| Compound | Symmetry | Case | Method | Remark | Result | experiment |
|---|---|---|---|---|---|---|
| Zr2RuC | P63/mmc | - | AM05 | - | heat of formation -0.48 eV/atom | - |
| tetragonal silicon(IV) sulfide | I-42d, no. 122 | - | rev-vdW-DF2 | - | theoretical E_g 1.70 eV | - |
| monoclinic Ta2NiSe7 | C2/m, no. 12 | - | r²SCAN+rVV10 | - | theoretical E_g 0.00 eV | - |
| orthorhombic lead hafnium oxide | Amm2, no. 38 | - | HSE06 | - | heat of formation -2.57 eV/atom | - |
| hexagonal BaSmO4B | P-6m2, no. 187 | - | r2SCAN | - | energy relative to the most stable decomposition products 3 meV/atom | - |
| YGa2Al3N6 | Cm | - | LDA | - | theoretical E_g 2.48 eV | - |
| hexagonal Au2Nb | P6/mmm, no. 191 | - | r2SCAN | - | crystallographic density D_x 15.66 g/cm^3; atomization energy per atom 4.59 eV/atom; DOS at E_F 0.27 per eV per atom | - |
| CdAs2O6 | P-31m | - | LDA | doubtful | hole eff. mass (directional harmonic avg.) 1.015 m₀ | - |
| monoclinic CoMgO2 | C2/c, no. 15 | element: Co | r²SCAN+U | - | main component V_zz of the cobalt EFG tensor 10.42 10²¹ V/m²; EFG asymmetry parameter η at Co 0.30; absolute value of the ⁵⁹Co quadrupolar coupling 105.86 MHz; highest ⁵⁹Co NQR frequency 22.48 MHz | - |
| hexagonal SnKN | P6_3mc, no. 186 | - | the Wannier-Mott model (on r²SCAN's masses and permittivity) | - | exciton Bohr radius (Wannier-Mott model) 19.8 Å; Wannier-Mott exciton binding energy 0.055 eV | - |
| fluorite-type nickel disilicide | - | under 4 GPa pressure | LDA | - | lowest zone-center optical phonon frequency (negative if imaginary) 328.4 cm-1 | - |
| Cd2PI | I-42d | - | HSE06 | - | theoretical E_g 2.02 eV | - |
| trigonal Bi2SrO6 | P-31m, no. 162 | - | HSE06 | - | theoretical lowest direct bandgap 2.91 eV | - |
| K2AgCuCl6 | P21/c | - | r²SCAN+rVV10 | - | site magnetic moment (max.) 0.28 Bohr magnetons; magnetisation μ_0M 0.00 T; absolute value of the spin polarization at E_F 0.0 %; energy of the lowest non-ferromagnetic order relative to the ferromagnetic state -9 meV per magnetic atom | - |
| orthorhombic ScRbF4 | Cmc2_1, no. 36 | - | r²SCAN+rVV10 | - | volume per atom 16.8 Å3/atom | - |
| orthorhombic HfPtO4 | Cmmm, no. 65 | start: HSE06 | GW (G0W0 from HSE06) | - | theoretical E_g 2.88 eV | - |
| tetragonal bismuth oxyselenide | I4/mmm, no. 139 | - | PBE+D4 | - | electron band mass 0.16 m₀ | electron mass 0.14 m_e (body-centred tetragonal, single crystal, in the basal plane, 10 K, ARPES) |
| CsPd2Ag | R-3m | (0001) surface, another cut | r2SCAN | - | surface energy σ 0.43 J/m² | - |
| orthorhombic Mn3SeS2 | Imm2, no. 44 | - | r2SCAN | - | heat of formation -1.06 eV/atom | - |
| monoclinic PtNa2O3 | C2/m, no. 12 | - | r²SCAN+rVV10 | - | heat of formation -1.36 eV/atom | - |
| tetragonal CuZr | P4/nmm, no. 129 | - | r2SCAN | - | heat of formation -0.13 eV/atom | - |
| tetragonal lead monosulfide | P4_2/mmc, no. 131 | - | r2SCAN | - | theoretical E_g 0.00 eV | PbS (phase not stated): band gap 0.4 eV (298 K, depends on assumed effective masses, p-n junction measurements) |
| orthorhombic Nb7TaN8 | Fmm2, no. 42 | uniaxial strain ε = -1% along [001] | PBEsol | - | strain-induced change in total energy 1.693 meV/atom; σ_uniaxial (tensile > 0) -5.154 GPa | - |
| wurtzite aluminium nitride | P6_3mc, no. 186 | - | LDA | - | hole eff. mass (directional harmonic avg.) 0.709 m₀ | - |